{"formula": "CuPdGaO4", "sg": "Imma", "xc": "r2SCAN+U", "convex hull distance ΔE_hull [meV per atom]": 54, "calculated density [g/cc]": 6.64}
{"formula": "Ca2CuUS5", "sg": "Cmc2_1", "xc": "r²SCAN", "convex hull distance ΔE_hull [meV per atom]": 46, "cohesive energy (E_coh) [eV per atom]": 4.88, "calculated density [g/cc]": 4.29, "ΔHf (incl. SOC) [eV per atom]": -1.743}
{"formula": "Cs3K2TlBr6", "sg": "C2/m", "xc": "r2SCAN+rVV10", "convex hull distance ΔE_hull [meV per atom]": 36, "cohesive energy (E_coh) [eV per atom]": 3.10, "calculated density [g/cc]": 3.94, "ΔHf (incl. SOC) [eV per atom]": -1.797}
{"formula": "LaMg2MnN4", "sg": "Pmn2_1", "xc": "r²SCAN", "convex hull distance ΔE_hull [meV per atom]": 82, "cohesive energy (E_coh) [eV per atom]": 4.64, "calculated density [g/cc]": 4.50}
{"formula": "leucophanite (NaCaBeSi2O6F)", "xc": "r²SCAN", "convex hull distance ΔE_hull [meV per atom]": 0.0, "cohesive energy (E_coh) [eV per atom]": 6.00, "calculated density [g/cc]": 2.98, "measured": "density 2.96 g/cm³ (leucophane, single crystal)"}
{"formula": "Ag2CuBr3", "sg": "P3m1", "xc": "r2SCAN+rVV10", "convex hull distance ΔE_hull [meV per atom]": 79, "cohesive energy (E_coh) [eV per atom]": 2.82, "calculated density [g/cc]": 5.42}
{"formula": "Tl4Tb3ErS8", "sg": "R-3m", "xc": "r2SCAN+rVV10", "remark": "4f levels left out", "convex hull distance ΔE_hull [meV per atom]": 1, "calculated density [g/cc]": 6.94, "ΔHf (incl. SOC) [eV per atom]": -1.699}
{"formula": "Ba2NiF6", "sg": "Cmce", "xc": "r2SCAN+U", "convex hull distance ΔE_hull [meV per atom]": 113, "calculated density [g/cc]": 4.68}
{"formula": "C6H14Cr3N2O10", "sg": "P-1", "xc": "r2SCAN+U+rVV10", "convex hull distance ΔE_hull [meV per atom]": 403, "calculated density [g/cc]": 2.23}
{"formula": "C2H3K2O5P", "sg": "P21/c", "xc": "r2SCAN+rVV10", "convex hull distance ΔE_hull [meV per atom]": 105, "cohesive energy (E_coh) [eV per atom]": 4.76, "calculated density [g/cc]": 2.30}
{"formula": "Rb2NpPuS4", "sg": "P2/m", "xc": "r2SCAN+rVV10", "convex hull distance ΔE_hull [meV per atom]": 0.0, "cohesive energy (E_coh) [eV per atom]": 4.77, "calculated density [g/cc]": 5.69, "ΔHf (incl. SOC) [eV per atom]": -1.891}
{"formula": "SrVO3", "sg": "I4/mcm", "xc": "r2SCAN+U", "convex hull distance ΔE_hull [meV per atom]": 0.0, "calculated density [g/cc]": 5.39}
{"formula": "RbCd2InCl6", "sg": "C2/c", "xc": "r2SCAN+rVV10", "convex hull distance ΔE_hull [meV per atom]": 78, "cohesive energy (E_coh) [eV per atom]": 2.87, "calculated density [g/cc]": 3.67}
{"formula": "CsCdHfF7", "sg": "Cmcm", "xc": "r²SCAN", "convex hull distance ΔE_hull [meV per atom]": 0.0, "cohesive energy (E_coh) [eV per atom]": 4.89, "calculated density [g/cc]": 5.58, "ΔHf (incl. SOC) [eV per atom]": -3.457}
{"formula": "MnGa4", "sg": "Im-3m", "xc": "r²SCAN", "remark": "One compound that might be among its lowest competing phases, Mn6Ga29 (from the Materials Project, space group P-1, with 70 atoms in its primitive cell), went uncalculated, so the energy above the hull may be too low", "convex hull distance ΔE_hull [meV per atom]": 0.0}
{"formula": "Rb4Ag2BiSb", "sg": "Amm2", "xc": "r2SCAN+rVV10", "convex hull distance ΔE_hull [meV per atom]": 0.0, "cohesive energy (E_coh) [eV per atom]": 2.30, "calculated density [g/cc]": 4.90, "ΔHf (incl. SOC) [eV per atom]": -0.420}
{"formula": "V4Rh5As5", "sg": "I-4", "xc": "r²SCAN", "convex hull distance ΔE_hull [meV per atom]": 79, "cohesive energy (E_coh) [eV per atom]": 4.83, "calculated density [g/cc]": 7.68}
{"formula": "Tl2TcI4Cl2", "sg": "C2/m", "xc": "r2SCAN+rVV10", "convex hull distance ΔE_hull [meV per atom]": 0.0, "cohesive energy (E_coh) [eV per atom]": 2.92, "calculated density [g/cc]": 6.09, "ΔHf (incl. SOC) [eV per atom]": -0.678}
{"formula": "Dy2SiAt2", "sg": "R-3m", "xc": "r2SCAN+rVV10", "remark": "4f levels left out", "convex hull distance ΔE_hull [meV per atom]": 0.0, "calculated density [g/cc]": 7.70, "ΔHf (incl. SOC) [eV per atom]": -1.100}
{"formula": "Sr2ScNpO6", "sg": "P2_1/c", "xc": "r²SCAN", "convex hull distance ΔE_hull [meV per atom]": 0.0, "cohesive energy (E_coh) [eV per atom]": 6.37, "calculated density [g/cc]": 6.45, "ΔHf (incl. SOC) [eV per atom]": -3.488}
{"formula": "PdGeO4", "sg": "C2/m", "xc": "r2SCAN+rVV10", "convex hull distance ΔE_hull [meV per atom]": 95, "cohesive energy (E_coh) [eV per atom]": 4.43, "calculated density [g/cc]": 6.10}
{"formula": "CrO3", "sg": "Pnma", "xc": "r2SCAN+rVV10", "convex hull distance ΔE_hull [meV per atom]": 64, "cohesive energy (E_coh) [eV per atom]": 4.71, "calculated density [g/cc]": 3.06, "measured": "CrO3 (Ama2): cohesive energy 1733.6 kJ/mol (standard enthalpy of atomisation at 298 K), density 2.8 g/cm³"}
{"formula": "NiMn2(PO4)3", "sg": "C2", "xc": "r2SCAN+U", "convex hull distance ΔE_hull [meV per atom]": 41, "calculated density [g/cc]": 3.61}
{"formula": "K4VS4", "sg": "P4_2/nmc", "xc": "r2SCAN+rVV10", "convex hull distance ΔE_hull [meV per atom]": 0.0, "cohesive energy (E_coh) [eV per atom]": 3.69, "calculated density [g/cc]": 2.17}
{"formula": "Na6PtAs2", "sg": "R-3m", "xc": "r²SCAN", "convex hull distance ΔE_hull [meV per atom]": 18, "cohesive energy (E_coh) [eV per atom]": 2.51, "calculated density [g/cc]": 3.95, "ΔHf (incl. SOC) [eV per atom]": -0.515}
{"formula": "C22H30O6S2", "sg": "P-1", "xc": "r2SCAN+rVV10", "convex hull distance ΔE_hull [meV per atom]": 197, "cohesive energy (E_coh) [eV per atom]": 4.60, "calculated density [g/cc]": 1.44}
{"formula": "Li2BaP2O7", "sg": "C2/c", "xc": "r²SCAN", "convex hull distance ΔE_hull [meV per atom]": 0.0, "cohesive energy (E_coh) [eV per atom]": 5.42, "calculated density [g/cc]": 3.62}
{"formula": "Ho5Re2O12", "sg": "C2/m", "xc": "r²SCAN", "remark": "4f levels left out", "convex hull distance ΔE_hull [meV per atom]": 0.0, "calculated density [g/cc]": 9.44, "total magnetic moment μ_tot excluding 4f electrons [μB per formula unit]": 1, "ΔHf (incl. SOC) [eV per atom]": -3.212}
{"formula": "CuIn2F8", "sg": "C2/m", "xc": "r²SCAN", "convex hull distance ΔE_hull [meV per atom]": 31, "cohesive energy (E_coh) [eV per atom]": 3.94, "calculated density [g/cc]": 5.33}
{"formula": "Cs2VI2Cl4", "sg": "Immm", "xc": "r2SCAN+U+rVV10", "convex hull distance ΔE_hull [meV per atom]": 95, "calculated density [g/cc]": 4.00, "ΔHf (incl. SOC) [eV per atom]": -1.556}
{"formula": "C28H20Br2HgN8O2", "sg": "P-1", "xc": "r2SCAN+rVV10", "convex hull distance ΔE_hull [meV per atom]": 231, "cohesive energy (E_coh) [eV per atom]": 5.16, "calculated density [g/cc]": 2.24, "ΔHf (incl. SOC) [eV per atom]": -0.071}
{"formula": "Tl4Nd3DyS8", "sg": "R-3m", "xc": "r2SCAN+rVV10", "remark": "4f levels left out", "convex hull distance ΔE_hull [meV per atom]": 4, "calculated density [g/cc]": 6.38, "ΔHf (incl. SOC) [eV per atom]": -1.656}